Simulation summary

When Ag5IO6 (R-3c) is measured, the band gap is 1.4 eV (optical). PBE0 predicts that Ag<sub>5</sub>IO<sub>6</sub> (R-3c) (on the r2SCAN structure) has a computed minimum direct energy gap of 1.88 eV.
r2SCAN+rVV10 with HSE06 band edges gives a cubic Lu<sub>2</sub>O<sub>3</sub> (100)/tetragonal AgTaF<sub>6</sub> (001) junction a valence band lineup (film measured from the substrate) of 1.37 eV and a conduction band lineup (film measured from the substrate) of 1.89 eV.
r2SCAN gives a (0001) slab of Yb<sub>2</sub>Sn (P6<sub>3</sub>/mmc) (top layer Yb, then YbSn and, on the other side, top layer YbSn, then Yb) an average surface energy of 0.91 J/m2 and a mean tensile surface stress τ (in-plane average) of 0.7 N/m.
r2SCAN gives a (121) slab of Sr<sub>3</sub>MgGe<sub>2</sub> (Ibam) (top layer Sr, then Sr and SrMg) a vertical relaxation of surface strontium (negative towards the centre of the slab) of -0.80 Å.
PBEsol + SOC predicts that LaPdTl (P-62m) has a λ of 0.56, a share of the total EPC constant due to the three lowest-frequency phonon branches of 24 %, a critical temperature for superconductivity of 1.1 K, an anisotropic T<sub>c</sub> of 1.1 K, a T<sub>c</sub>^McMillan of 1.2 K and a superconducting transition temperature from the Allen–Dynes formula of 1.2 K.
r2SCAN+U gives Mg<sub>6</sub>ZnMnO<sub>8</sub> (P4/mmm) an average on-site IFC (Mg) of 170 N/m, an average on-site IFC (Zn) of 162 N/m, an average on-site IFC (Mn) of 197 N/m and an average on-site IFC (O) of 178 N/m.
BEEF-vdW, on RPBE's structures gives the (110) surface of Mn3Fe (Pmmm) (remark: relaxed again into space group P4/mmm) an O adsorption energy (BEEF-vdW) of -1.24 eV.
HSE12 gives Sc<sub>3</sub>GeSe<sub>2</sub> (Immm) (-1.5% uniaxial strain along [100]) a density of electronic states g(E) within roughly 0.2 eV on either side of the Fermi level of 0.237 states/eV per atom, an E(ε) − E(0) of 1.997 meV/atom and a uniaxial stress (+ tensile, − compressive) of -2.028 GPa.
r2SCAN with HSE06 band edges predicts that an oxygen monovacancy (V<sub>O</sub>) in M-type LuTaO<sub>4</sub> (C2/c) (site 8f at 0.25 0.47 0.22) has a PL FWHM (300 K, hole capture, initial charge +1) of 0.70 eV.
r2SCAN + SOC gives FePd9Sn2 (P4/mmm) an anisotropy constant K of -0.39 MJ/m³, a magnetic anisotropy energy (MAE) of -0.45 meV per magnetic atom and a net spin magnetization of 0.30 T.
r2SCAN gives La<sub>5</sub>Ru<sub>2</sub>Pd (I4/mcm) a reflectivity (450 nm) of 55 %, a reflectivity (550 nm) of 59 %, a reflectivity (633 nm) of 61 % and a reflectivity (650 nm) of 62 %.
r2SCAN predicts that Sc2In2N3 (P-3m1) has a mass density of 5.20 g/cm^3, an E<sub>compound</sub> − E<sub>competing</sub> phases of 54 meV/atom, a cohesive energy of the solid of 5.11 eV per atom and an electronic DOS g(E<sub>F</sub>) of 0.13 per eV per atom.